Simulation summary

BaZnAsF in P4/nmm, As on F's site, in the growth that favours it most; r²SCAN with HSE06 band edges; formation energy with Fermi level at valence band top (charge +2) 3.00 eV; formation energy with Fermi level at valence band top (charge +1) 2.99 eV; formation energy with Fermi level at valence band top (charge 0) 3.20 eV; formation energy with Fermi level at valence band top (charge -1) 5.00 eV
silver(II) hexafluoroantimonate(101) surface in P1̄, 2 F termination above F, from the bulk band edges; r²SCAN+rVV10; surface ionization energy 9.88 eV
CaO₂SSn in P4mm; r²SCAN; isochoric specific heat at 298 K 0.462 J/(g K)
AgSe₂Y in P2₁2₁2₁, point defect V_Se, at (0.23, 0.59, 0.73), Wyckoff 4a; HSE06 (remark: further charges may be stable); transition level above valence band (+2/0) 0.86 eV; transition level below conduction band (+2/0) 1.20 eV
NaBrF2 in R-3m, at 5 GPa; PET-MAD-S 1.6 (machine-learned potential); volume 15.9 Å³ per atom
Cu2ZnSiS4 in Pc, F on S's site, site 2a at 0.62 0.14 0.99; HSE06; transition level above valence band (+1/-1) 1.97 eV; transition level below conduction band (+1/-1) 1.08 eV
AlSb in F-43m; PBEsol; mean lattice thermal conductivity at 300 K 41.05 W/(m K); mean lattice thermal conductivity at 300 K with a single isotope of each element 41.92 W/(m K) [measured: thermal conductivity 0.56 W/(cm K) (zincblende, polycrystal, 300 K, large grain)]
As₂Mg in P4₁2₁2; r²SCAN+rVV10; formation energy -0.37 eV per atom
Cu₂GdO₈Y₃ in Amm2, uniaxially strained by +2% along [010]; r²SCAN; theoretical band gap 0.27 eV
B₄Rh₄Sm in P4₂/nmc; r²SCAN; density 9.48 g/cm³; energy above competing phases 33 meV/atom; states at Fermi level 0.50 per eV per atom
FK₅O₁₆Pr₄Si₄ in I4̄; r²SCAN; field gradient Vzz (Si) 0.95 ×10²¹ V/m²; field gradient's asymmetry (Si) 0.28; field gradient Vzz (F) -3.28 ×10²¹ V/m²; field gradient's asymmetry (F) 0.00
Ag₂GdSi₂(101) surface in I4/mmm, Gd termination above Ag; r²SCAN; work function 2.79 eV
Rh₇Ta in Fm3̄m, point defect Ir_Rh (next to 12 Rh), 1 out of 28; OFR2; density of states within about 0.4 eV of the Fermi level 1.022 states/eV per atom
F₆LaNp in Imm2; r²SCAN; energy above hull 25 meV/atom; cohesive energy 6.03 eV/atom; density 7.51 g/cm³; formation energy with spin-orbit coupling -4.304 eV/atom
AuCuSr₂ in P2₁/m; r²SCAN; elastic constant (C44) 19.1 GPa; elastic constant (C55) 17.7 GPa; elastic constant (C66) 21.7 GPa; elastic constant (C15) 5.5 GPa; elastic constant (C25) 0.0 GPa; elastic constant (C35) -3.5 GPa
Fe₂Pt in C2/m; r²SCAN; shear modulus 33.0 GPa; Young's modulus 93.8 GPa; Poisson ratio 0.42; density 12.7 g/cm³; hydrostatic bulk modulus 196 GPa; universal anisotropy index 6.1
Y2CoSn6 in Cmmm; r²SCAN; plasma frequency 4.02 eV; rms Fermi velocity 6.17 ×10⁵ m/s; resistivity times mean free path 19.4 ×10⁻¹⁶ Ω m²; lowest plasma frequency 2.68 eV; highest plasma frequency 4.98 eV; resistivity times mean free path along best axis 13.0 ×10⁻¹⁶ Ω m²
Pb₄SSe₂Te in F222; MN12-SX (remark: doubtful); extinction coefficient at 589 nm 0.557
Ni₅Pt(110) surface in P4/mmm, 7.3 Å thick layer; HSE06; theoretical band gap 0.00 eV
Ba2IrIn6 in P-3m1; r²SCAN; absorption of a small sphere in water (400 to 700 nm) 19 μm²/μm³; absorption of a small sphere in water (700 to 1350 nm) 5.0 μm²/μm³
BaMg in Imma; r²SCAN; wavelength (dip in reflectance) 520 nm; reflectance (dip in reflectance) 49 %
Pb3CdTe4 in Amm2; rev-vdW-DF2; hole mass (harmonic mean over directions) 0.155 m_e
americium triiodide in P6₃/m; HSE06; net magnetic moment 1.50 μB per atom
NiW₄Zr₉ in P6₃/mmc; r²SCAN; mean Bader basin volume (Zr) 18.4 Å³; mean Bader basin volume (W) 24.0 Å³; mean Bader basin volume (Ni) 22.8 Å³
Mo₂O₇Sn in Pnna; r²SCAN+rVV10; formation energy -2.02 eV per atom
Ag₂Al₃Ba in P6/mmm; PBEsol; elastic constant C33 141.0 GPa; elastic constant C44 48.17 GPa; Drude plasma energy (mean over directions) 5.001 eV; Drude plasma energy (in the basal plane) 4.866 eV; Drude plasma energy (along c) 5.261 eV; resistivity times mean free path, ρλ (mean over directions) 15.62 10⁻¹⁶ Ω m²
KAlH4 in Pnma; r²SCAN; field gradient Vzz (K) -0.64 ×10²¹ V/m²; field gradient's asymmetry (K) 0.81; quadrupole coupling size (K) 0.939 MHz; highest NQR line (K) 0.519 MHz; field gradient Vzz (Al) -0.38 ×10²¹ V/m²; field gradient's asymmetry (Al) 0.46 [measured: field gradient asymmetry 0.74 (for K, at 295 K, by magic-angle-spinning NMR, on a powder), quadrupole coupling 0.562 MHz (for K, for ³⁹K, at 295 K, by magic-angle-spinning NMR, on a powder)]
CsOH·3H₂O in P2₁/c, point defect F_O, 4e site (0.3, 0.53, 0.11); HSE06; transition level above valence band (+1/-1) 4.81 eV; transition level below conduction band (+1/-1) 1.70 eV
In₂S₈Zn₅ in I4̄m2; r²SCAN + spin-orbit coupling; valence split off energy 0.052 eV; valence spin splitting 0.00 meV; conduction spin splitting 0.00 meV
Ge₂RuY₅ in Pnma, 99Ru Mössbauer spectroscopy; r²SCAN; isomer shift against Ru metal (Ru) 0.36 mm/s; quadrupole coupling (Ru) 1.03 mm/s; field gradient Vzz (Ru) 13.3 ×10²¹ V/m²; field gradient's asymmetry (Ru) 0.25
LaPtPdIn2 in P4/nmm, +0.75% shear strain between [110] and [001]; PBEsol (remark: doubtful); density of states within about 0.2 eV of the Fermi level 0.686 states/eV per atom
HfMgN₄Sc₂ in P2/m, uniaxially strained by +3% along [100]; PBEsol (remark: without LO-TO splitting); highest zone-center phonon frequency 656 cm⁻¹